DFT results

At the r2SCAN meta-GGA level, HfO2 in Pca21 (-1% uniaxial strain along [010]) shows a cell volume per atom of 10.9 Å³ per atom. When unstrained HfO2 (P21/c) is measured, the volume is 11.53 Å³/atom (diffraction).
At the N12 level, orthorhombic Sn2Pb2SeS3 in Cmmm ([001] axis strained uniaxially by +1%) shows a cell volume per atom of 25.9 Å³ per atom.
At the DFT (PBEsol) level, orthorhombic PbSi5Ge6 in C222 shows a cell volume per atom of 22.8 Å³ per atom.
At the r2SCAN meta-GGA level, Ti2Pb in Cmcm shows a cell volume per atom of 19.0 Å³ per atom.
According to OFR2, tetragonal AlCd2AgTe4 in I-42m (pressure: 1.5 GPa) has a cell volume per atom of 31.1 Å³ per atom.
According to r2SCAN+SOC, trigonal Ga3InAsSb3 in P3m1 has a cell volume per atom of 28.9 Å³ per atom.
According to DFT (PBEsol), orthorhombic TaZr2Hf3C4N2 in Pmma has a cell volume per atom of 11.8 Å³ per atom.
According to MACE-MPA-0 (machine-learned potential), tetragonal Al3Co3NbTa in P4mm has a cell volume per atom of 13.9 Å³ per atom.
At the r2SCAN+rVV10 level, rhombohedral AuAg3S2 in R-3m (NM calculation) shows a cell volume per atom of 27.9 Å³ per atom. In the lab, AuAg3S2 (P4132) shows a volume of 19.13 Å³/atom (diffraction).
At the r2SCAN meta-GGA level, Mg3Ir2RhSn3 in P-62m shows a cell volume per atom of 17.9 Å³ per atom.
According to r2SCAN meta-GGA, Zr6FeCu in I4/mmm has a cell volume per atom of 19.9 Å³ per atom.
At the r2SCAN+rVV10 level, monoclinic PaBeCsS4 in P21/m shows a cell volume per atom of 24.5 Å³ per atom.
According to r2SCAN+rVV10, C4H2N2Te4 in P21/c (at 4.5 GPa) has a cell volume per atom of 15.8 Å³ per atom.
According to rVV10, trigonal ordered Ga0.875Al0.125S in P3m1 (+1% biaxial strain parallel to (0001)) has a cell volume per atom of 22.7 Å³ per atom.
According to MACE-MPA-0 (machine-learned potential), SrCaPt4Sb4 in P4mm has a cell volume per atom of 23.6 Å³ per atom.
At the r2SCAN meta-GGA level, LiTl2AlCl6 in Fm-3m shows a cell volume per atom of 23.5 Å³ per atom.
At the MACE-MPA-0 (machine-learned potential) level, orthorhombic Ni4Zr3Si3Ge in Imm2 (-1% biaxial strain parallel to (001)) shows a cell volume per atom of 14.5 Å³ per atom.
According to r2SCAN+rVV10, triclinic NpAg2SrBr8 in P-1 has a cell volume per atom of 31.7 Å³ per atom.
According to r2SCAN meta-GGA, SrZrP2O8 in C2/m has a cell volume per atom of 14.0 Å³ per atom.
According to r2SCAN meta-GGA, Cu6Ag in I4/mmm has a cell volume per atom of 12.3 Å³ per atom.
According to r2SCAN+rVV10, trigonal SmCaCsCl6 in P-31c has a cell volume per atom of 35.6 Å³ per atom.
According to HSE12, Mg2ScPt3 in P4/mmm has a cell volume per atom of 16.3 Å³ per atom.
According to revTPSS, hexagonal BeKP in P63/mmc has a cell volume per atom of 20.9 Å³ per atom.
At the r2SCAN meta-GGA level, orthorhombic GaPd2Ce in Pnma shows a cell volume per atom of 19.3 Å³ per atom.
At the r2SCAN meta-GGA level, monoclinic Zn3Sb2 in C2/m (+1.2% biaxial strain parallel to (010)) shows a cell volume per atom of 25.8 Å³ per atom.
At the DFT (PBEsol) level, CaCdSi in Cmcm shows a cell volume per atom of 22.5 Å³ per atom.
According to r2SCAN+U+rVV10, hexagonal NiCsI3 in P63/mmc has a cell volume per atom of 37.0 Å³ per atom. In the lab, it shows a volume of 36.41 Å³/atom (100 K, diffraction).
At the DFT (PBEsol) level, RhCu2Zn4 in I4/mmm shows a cell volume per atom of 14.0 Å³ per atom.
At the r2SCAN+rVV10 level, triclinic C24H21F2NO3 in P1 shows a cell volume per atom of 9.1 Å³ per atom.
According to r2SCAN meta-GGA, Ir3ZnB2 in Pmma has a cell volume per atom of 11.8 Å³ per atom.
At the r2SCAN meta-GGA level, rhombohedral AgCu3YMg in R3m shows a cell volume per atom of 16.5 Å³ per atom.
At the DFT (PBEsol) level, tetragonal GeSiC in I-4m2 (+3% biaxial strain parallel to (001)) shows a cell volume per atom of 14.2 Å³ per atom.